In3SbO7 (Cmcm) | HSE | calculated bandgap: 2.34 eV
ZnCr2Se4 (Fd-3m, #227) | r²SCANh | formation energy per atom: -0.94 eV/atom
Co12Ni9Te4 (P4mm, #99) | r²SCAN (remark: the magnetic order is undecided) | magnetic moment: 1.09 Bohr magnetons per atom
L10 CoNi (P4/mmm, #123) | r²SCAN | saturation magnetization: 1.41 T | degree of spin polarisation at the Fermi energy: -57 %; vs experiment: CoNi (Fm-3m): saturation moment per atom = 1.2 μB (extrapolated to 0 K and infinite field, magnetic induction)
Zr3AuP (Cmcm) | r²SCAN | main component Vzz of the EFG tensor at P: -0.69 ×10²¹ V/m² | P-site field-gradient asymmetry parameter: 0.42
fluorite-type NiSi2 (110) deposited on cubic LuMg (110) | r²SCAN+rVV10 | work of separation (WoS): 3.35 J/m^2 | shortest distance across the interface: 2.67 angstrom | contact potential: 0.760 eV
Ta2ZnAl3 (P63/mmc, #194) | r²SCAN | volume: 15.2 Å^3/atom
TaPd8 (I4/mmm) | r²SCAN | elastic stiffness constant C11: 313 GPa | elastic stiffness constant C12: 113 GPa | elastic stiffness constant C13: 172 GPa | elastic stiffness constant C33: 250 GPa | elastic stiffness constant C44: 98.9 GPa | elastic stiffness constant C66: 36.1 GPa
Ba2SrCaS4 (P2/m, #10) | r²SCAN+rVV10 | electron m* at 2° relative to [10−1]: 0.40 m_e | electron mass transverse to that direction: 0.52 m_e
YRu4B4 (P42/n, #86) | r²SCAN | formation energy per atom: -0.52 eV/atom
CaAgBi (P63mc, #186), (10-10)-oriented surface, 16.7 Å thin film | LDA | electron work function: 4.29 eV
monoclinic ZrO2 (P21/c), Hf on Zr's site next to interstitial O | HSE (remark: shallow levels aren't counted) | most positive stable charge state: 2 e | q_min (most negative stable charge): -2 e
K2CdBr3Cl (Cm, #8) | HSE | average Br nearest-neighbor distance: 2.817 angstrom | average Cl nearest-neighbor distance: 2.549 angstrom
KNaNdTaO5 (P4/nmm, #129), hole carriers | r²SCAN + spin-orbit coupling | Seebeck coefficient (1e+18 cm⁻³ doping, 900 K): 734 μV/K | Seebeck coefficient (1e+19 cm⁻³ doping, 900 K): 536 μV/K | Seebeck coefficient (1e+20 cm⁻³ doping, 900 K): 340 μV/K | Seebeck coefficient (1e+21 cm⁻³ doping, 900 K): 159 μV/K
C6H4ClNO2 (P1), at 6 GPa | SG4 | calculated bandgap: 2.54 eV
KSmSeS (R3m, #160) | r²SCAN+rVV10 | E(VB) − E(VB−1): 0.00 eV
Ba2BiO4 (P1, #1) | HSE06 + spin-orbit coupling | S (undoped, highest-σ direction, 300 K): -310 μV/K | S (undoped, highest-σ direction, 600 K): -182 μV/K | S (undoped, highest-σ direction, 900 K): -142 μV/K | thermoelectric power of the undoped crystal along its second-best conducting axis at 300 K: -287 μV/K | thermoelectric power of the undoped crystal along its second-best conducting axis at 600 K: -165 μV/K | thermoelectric power of the undoped crystal along its second-best conducting axis at 900 K: -132 μV/K
hcp yttrium | revTPSS | volume: 32.3 Å^3/atom; vs experiment: volume = 33.01 Å³/atom (diffraction)
TlFe2PdBr8 (Cm, #8) | r²SCAN+U+rVV10 shifted to the HSE06 gap | n∞: 2.26 | high-frequency dielectric constant ε∞: 5.09 | refractive index at a wavelength of 589 nm: 2.65 | long-wavelength refractive-index anisotropy: 0.022 | birefringence (λ = 589 nm): 0.286 | photon energy hν at the 1 per micron onset of direct absorption: 1.59 eV
SiGe (Cm, #8) | GLLB-SC | calculated bandgap: 0.85 eV; vs experiment: Si0.5Ge0.5 (alloy, amorphous): optical gap = 1.45 eV (film, hydrogenated a-Si,Ge:H, about 50 at.% Ge, glow discharge, Tauc plot)
Zr6FeAl2 (P-62m, #189), neutral vacant aluminum site (Va(Al)), vs. pure elements, 27 atoms/cell | revTPSS (remark: doubtful: it includes the strain energy of another functional's geometry) | formation enthalpy: 2.85 eV
Y2PdAuAl4 (Amm2, #38) | r²SCAN (remark: metallic, and in good metals electrons carry most of the heat) | κe (Wiedemann–Franz, 300 K): 29 W/m-K | Pugh's ratio B/G: 1.62 | longitudinal sound velocity: 5.39 km s⁻¹ | transverse acoustic velocity: 3.14 km s⁻¹ | mean sound velocity vm: 3.48 km s⁻¹ | Debye characteristic temperature: 387 K | minimum lattice thermal conductivity: 0.91 W/m-K
CoU2O6 (P321) | r²SCAN+U | largest phonon frequency in the Brillouin zone: 738 1/cm | average phonon frequency ⟨ω⟩: 297 1/cm | ΘD from the first moment of the phonon DOS: 570 K | widest gap in the phonon density of states: 101 1/cm | ZPE: 55.3 meV per atom | specific heat at constant volume at 298 K: 0.294 J/g·K
La2SnBi4 (I4/mmm) | r²SCAN+rVV10 | width of the hyperbolic frequency range: 0.00 eV | interband ε2 averaged over 800–2500 nm: 35